Calculated properties

We ran DFT-r2SCAN on AlAsHf<sub>2</sub>Nb<sub>3</sub>Si<sub>2</sub> (Pnma) and found that its average volume per atom is 16.9 Å³ per atom.

We ran SevenNet-0 (machine-learned potential) on CoRuSi<sub>3</sub>V (R3m) (-1% (0001) biaxial strain) and found that its average volume per atom is 14.3 Å³ per atom.

When Cr<sub>10</sub>W (C2/m) (-0.5% (010) biaxial strain) is calculated with DFT-r2SCAN, the average volume per atom is 11.7 Å³ per atom.

When Na2ScO6I (R-3) is calculated with DFT-r2SCAN, the average volume per atom is 11.6 Å³ per atom.

We ran DFT-r2SCAN on Ca2IrPd3Sb4 (P-4m2) and found that its average volume per atom is 22.3 Å³ per atom.

When cesium tantalate (R-3) is calculated with DFT-HSE06, the average volume per atom is 18.9 Å³ per atom.

We ran DFT-PBEsol on hexagonal cadmium selenide (at 8 GPa) and found that its average volume per atom is 25.1 Å³ per atom. In the lab, CdSe (P63mc) at ambient pressure shows a volume of 28.05 Å³/atom (diffraction).

When ordered Sc<sub>0.75</sub>Al<sub>0.25</sub>N (P2<sub>1</sub>/m) is calculated with DFT-PBEsol, the average volume per atom is 10.5 Å³ per atom.

When scheelite-type barium molybdate (-1.5% (001) biaxial strain) is calculated with DFT-r2SCAN, the average volume per atom is 16.5 Å³ per atom. Experiment gives unstrained BaMoO4 (I41/a) a volume of 16.67 Å³/atom (298 K, diffraction).

We ran SevenNet-l3i5 (machine-learned potential) on TaZn<sub>2</sub> (Fd-3m) and found that its average volume per atom is 15.0 Å³ per atom.

We ran GFN1-xTB (tight binding) on As<sub>6</sub>Ga<sub>6</sub>InSb (R3m) (at 6 GPa) and found that its average volume per atom is 22.9 Å³ per atom.

When FeMg<sub>30</sub>O<sub>32</sub>V (P4/mmm) is calculated with r2SCAN+U, the average volume per atom is 9.4 Å³ per atom.

We ran r2SCAN+D3(BJ) on C6H5ClN2 (P-1) and found that its average volume per atom is 11.3 Å³ per atom. Experiment gives it a volume of 12.61 Å³/atom (123 K, diffraction).

When Rh<sub>3</sub>Sc<sub>2</sub>Sn<sub>2</sub> (R3m) is calculated with DFT-r2SCAN, the average volume per atom is 18.2 Å³ per atom.

When ordered Rb<sub>1.5</sub>Na<sub>1.5</sub>As (R-3m) is calculated with DFT-HSE06, the average volume per atom is 37.8 Å³ per atom.

We ran DFT-r2SCAN on AuCu<sub>5</sub>Y<sub>6</sub> (Cmmm) and found that its average volume per atom is 21.2 Å³ per atom.

We ran DFT-r2SCAN on CoMnSn<sub>4</sub> (I4/m) and found that its average volume per atom is 20.2 Å³ per atom.

We ran DFT-r2SCAN on CoFe<sub>3</sub>Zr<sub>2</sub> (P6<sub>3</sub>/mmc) and found that its average volume per atom is 14.8 Å³ per atom.

When molybdenum diphosphide (C2/m) is calculated with SG4, the average volume per atom is 14.2 Å³ per atom.

We ran GFN1-xTB (tight binding) on ordered Ge<sub>0.25</sub>Si<sub>0.75</sub> (P2/m) (-0.5% (010) biaxial strain) and found that its average volume per atom is 22.4 Å³ per atom.

We ran DFT-r2SCAN on Ca<sub>2</sub>F<sub>2</sub>S (I4/mmm) and found that its average volume per atom is 16.5 Å³ per atom.

We ran PET-OMat-S+D3(BJ) (machine-learned potential) on CuNaS (P6<sub>3</sub>/mmc) and found that its average volume per atom is 16.8 Å³ per atom.

When RhSr<sub>2</sub> (Fm-3m) is calculated with DFT-r2SCAN, the average volume per atom is 32.2 Å³ per atom.

We ran r2SCAN+rVV10 on C<sub>12</sub>H<sub>12</sub>MnN<sub>10</sub>O<sub>2</sub> (P2<sub>1</sub>/c) and found that its average volume per atom is 9.9 Å³ per atom.

When tungsten mononitride (Pm-3m) is calculated with DFT (LDA), the average volume per atom is 11.3 Å³ per atom. In the lab, WN (P-6m2) shows a volume of 10.23 Å³/atom (diffraction).

When ceria (CeO<sub>2</sub>) (Fm-3m) (-1.6% (001) biaxial strain) is calculated with DFT-r2SCAN, the average volume per atom is 13.1 Å³ per atom. When unstrained CeO2 (Fm-3m) is measured, the volume is 13.18 Å³/atom (298 K, diffraction).

We ran HSE06+D3 on titanium disulfide (P-3m1) and found that its average volume per atom is 17.9 Å³ per atom. Measurements on it find a volume of 18.96 Å³/atom (diffraction).

When Mn<sub>3</sub>O<sub>8</sub>Ta<sub>2</sub> (I4<sub>1</sub>/a) is calculated with AM05, the average volume per atom is 11.8 Å³ per atom. Measurements on Mn3O8Ta2 (I41/a) find a volume of 11.81 Å³/atom (100 K, diffraction).

When AgTaSb2Te6 (P-3) is calculated with r2SCAN+rVV10, the average volume per atom is 30.4 Å³ per atom.

When Br<sub>3</sub>PbTl (R3c) is calculated with r2SCAN+rVV10, the average volume per atom is 37.2 Å³ per atom.

We ran MACE-MPA-0+D3(BJ) (machine-learned potential) on Mg2SiO4 (Fd-3m) and found that its average volume per atom is 9.5 Å³ per atom. As measured, it has a volume of 9.36 Å³/atom (diffraction).

When Cd<sub>3</sub>InO<sub>4</sub> (I-42m) is calculated with DFT-r2SCAN, the average volume per atom is 16.3 Å³ per atom.